Simulation summary

r²SCAN gives Ba₄CaGe [#129] a formation energy of -0.3 eV atom⁻¹.
Measurements on ScI3 (R-3) find a formation enthalpy of -531.7 kJ/mol, or -1.378 eV/atom (298 K). r2SCAN+rVV10 predicts that ScI₃ (scandium iodide) [#14] has a formation energy of -1.2 eV atom⁻¹.
r²SCAN predicts that Al₂CO (aluminum monoxycarbide) [#166] has a formation energy of -1.5 eV atom⁻¹.
GGA-PBEsol predicts that BeHg₂STe₂ [#156] has a formation energy of -0.1 eV atom⁻¹.
r²SCAN predicts that Ca₃CuIrO₆ [#15] has a formation energy of -2.2 eV atom⁻¹.
GGA-PBEsol predicts that IrPt8 [I4/mmm] has a formation energy of 0.0 eV atom⁻¹.
SevenNet-l3i5 (machine-learned potential) gives AgHgAlGaO₄ [#187] (2:2 superlattice) a formation energy of -1.5 eV atom⁻¹.
Experiment gives NdPt2 (Fd-3m) a formation enthalpy of -293.8 kJ/mol (powder, direct synthesis calorimetry). optB86b-vdW predicts that NdPt₂ [#227] has a formation energy of -1.1 eV atom⁻¹.
r²SCAN gives MgAg₅Au₄ [#2] a formation energy of -0.2 eV atom⁻¹.
r²SCAN predicts that YAl₃C₃ [#194] has a formation energy of -0.4 eV atom⁻¹.
r²SCAN predicts that NiCu₄Al [#174] has a formation energy of -0.2 eV atom⁻¹.
HSE06 gives ScMo₅ [#65] (remark: doubtful: it includes the strain energy of another functional's geometry) a formation energy of 0.1 eV atom⁻¹.
r2SCAN+rVV10 gives Tl₂AuTaS₄ [#70] a formation energy of -0.7 eV atom⁻¹.
r²SCAN gives FeIr₆Zn [#123] a formation energy of 0.0 eV atom⁻¹.
r2SCAN+rVV10 predicts that SiB₂O₅ [#152] has a formation energy of -2.7 eV atom⁻¹.
r²SCAN predicts that RhSbSe [#198] has a formation energy of -0.6 eV atom⁻¹.
r2SCAN+D3(BJ) gives AgGaGeO₄ [#82] (remark: doubtful: it includes the strain energy of another functional's geometry) a formation energy of -1.5 eV atom⁻¹.
SevenNet-l3i5+D3(BJ) (machine-learned potential) predicts that a 2D sheet of Ga₆Se₅S [#8] (thickness 1 layer) has a formation energy of -0.5 eV atom⁻¹.
BEEF-vdW predicts that Ti8LiPtCu2 [C2/m] has a formation energy of -0.2 eV atom⁻¹.
r²SCAN gives Na₃VO₃S [#161] a formation energy of -2.1 eV atom⁻¹.
r2SCAN+rVV10 gives Hf₂RhNiCu₂Al₂ [#115] a formation energy of -0.6 eV atom⁻¹.
r²SCAN gives Nb2WVC4 [Cm] a formation energy of -0.2 eV atom⁻¹.
In experiments on CaO (Fm-3m), the formation enthalpy is -634.9 kJ/mol, or -3.29 eV/atom (cubic, 298 K). HSE06 predicts that lime (calcium oxide) has a formation energy of -3.0 eV atom⁻¹.
r2SCAN+rVV10 predicts that LaNpTe6 [Amm2] has a formation energy of -1.1 eV atom⁻¹.